Computed values

- CsAgOsBr6 (P312, no. 149): r²SCAN+rVV10 total magnetic moment per atom 0.00 Bohr magnetons per atom
- NiIr2Zn (Cm, no. 8): r2SCAN calculated energy band gap 0.00 eV
- Al(100) (Fm-3m) on ScAlCO(01-12) (R-3m): r²SCAN+rVV10 minimum interfacial distance 1.91 Å, potential step due to the interface dipole 1.25 eV
- Ta/SiGe(110) Schottky contact: r2SCAN interface energy 0.85 J m-2
- SrPbH2O2ClBr (P3m1, no. 156), superlattice period 2 + 2: HSE06+BSE spectral reflectance at 589 nm 12.98 %, n at 589 nm 2.126
- CrCm2SbO7 (Imma, no. 74): r²SCAN+U electron occupation of the 5s subshell per antimony atom 0.7, occupied Sb 5s band centre relative to the VBM -9.61 eV, electron occupation of the 5p subshell per antimony atom 1.1, occupied Sb 5p band centre relative to the VBM -6.42 eV, electron occupation of the 2p subshell per oxygen atom 4.9, occupied O 2p band centre relative to the VBM -4.01 eV
- ordered SnI1.75Br0.25 (P3m1, no. 156): HSE06 calculated energy band gap 2.20 eV
- Sc4Hf3NbN8 (R-3m, no. 166): r2SCAN optical dielectric constant (real part, 633 nm) -7.4, ε_2 at 633 nm 2.5
- Al2O3 (P63/mmc, no. 194): PBEsol minimum optical phonon frequency ω_min at the Γ point (imaginary modes negative) 154.0 cm-1, average κ_L at room temperature 15.87 W/mK, lattice thermal conductivity perpendicular to the c axis at room temperature 15.45 W/mK, c-axis component of the lattice thermal conductivity tensor at room temperature 16.73 W/mK, lattice thermal conductivity (κ_xx + κ_yy + κ_zz)/3 at room temperature with one isotope per element 15.89 W/mK; vs lab value: Al2O3 (corundum, R-3c): thermal conductivity = 0.3 W/(cm K) (in the basal plane, 298 K); Al2O3 (sapphire, R-3c): thermal conductivity = 0.35 W/(cm K) (300 K), thermal conductivity = 0.42 W/(cm K), or 42 W/(m K) (single crystal, along c)
- Cu4Bi2O (Cmcm): r²SCAN+rVV10 V/N 16.3 Å³ per atom
- NdNiB5O10 (010) (P21/c, no. 14), outermost layer a half layer of O, subsurface 2 B (out of NiB2O2), O, BO (out of BO2), O (out of BO2), NiO2 (out of NiB2O2), O, a half layer of O, NdB2, O, O, O, O, NdB2, 2 O, O, NiB2O2, O, BO2 and BO2: r²SCAN+U out-of-plane displacement of outer oxygen atoms (positive away from the slab centre) -0.14 Å
- CoNi (Pmmn, no. 59): r²SCAN + SOC spin magnetisation 1.42 T; vs lab value: CoNi (alloy, Fm-3m): saturation moment per atom = 1.235 μB (magnetic induction)
- GaO (F-43m): GFN1-xTB (tight binding) energy per atom referenced to the Immm structure 575.5 meV atom⁻¹
- HgGa4As4Se (R3m, no. 160), lanthanum on the mercury site, in the growth limit that most favours this defect: r²SCAN+rVV10 with HSE06 band edges formation energy with the Fermi level at midgap 1.97 eV
- Ag2Mo2O7 (P-1, no. 2): HSE06 calculated energy band gap 2.77 eV; vs lab value: band gap = 2.63 eV (diffuse reflectance)
- C26H20MnN10O4S2 (P-1, no. 2): r²SCAN+rVV10 electron mass in a direction 7° away from the perpendicular to the b–c plane 2.7 m_e, electron effective mass m_e* at 18° from c 5.0 m_e, effective electron mass at 18° to the b* axis 18 m_e
- TlHPO3 (P21/c, no. 14): the Bethe-Salpeter equation for an X-ray absorption spectrum (on r²SCAN's bands) BSE-calculated cross-section σ at the first peak of the phosphorus K-edge NEXAFS spectrum 0.43 Mb
- InMn4NiSe8 (F-43m, no. 216): r2SCAN (remark: doubtful) bulk modulus K 66 GPa
- Zr4Ru5Al (P4/mmm, no. 123), Ru-99 Moessbauer spectrometry: r2SCAN average isomer shift relative to Ru metal -0.14 mm/s
- KZn(BH4)3 (R3, no. 146): r2SCAN Kurtz–Perry effective second-harmonic generation coefficient d_KP 0.49 pm/V, maximum SHG coefficient d for parallel pump and harmonic polarizations 0.70 pm/V, Miller's rule coefficient Δ 0.247 pm/V
- ScInW2O8 (P-3m1): CAM-B3LYP calculated energy band gap 7.45 eV
- OsSb2O7 (Cc, no. 9): r²SCAN+rVV10 maximum local magnetic moment 0.81 Bohr magnetons, magnetisation μ_0M 0.00 T, absolute value of the spin polarization at E_F 0.00 %, E(lowest non-FM order) − E(FM) -103 meV per magnetic atom
- Cu5PSe4Cl2 (Amm2, no. 38): r2SCAN energy offset between the first and second valence bands 0.06 eV
- Ga6SnO10F2 (C2/m, no. 12): G0W0@r²SCAN (with r²SCAN's spin-orbit coupling added) minimum vertical band gap from one-shot GW with spin-orbit coupling 4.65 eV, calculated minimum direct gap minus fundamental gap from G0W0 with spin-orbit coupling 0.03 eV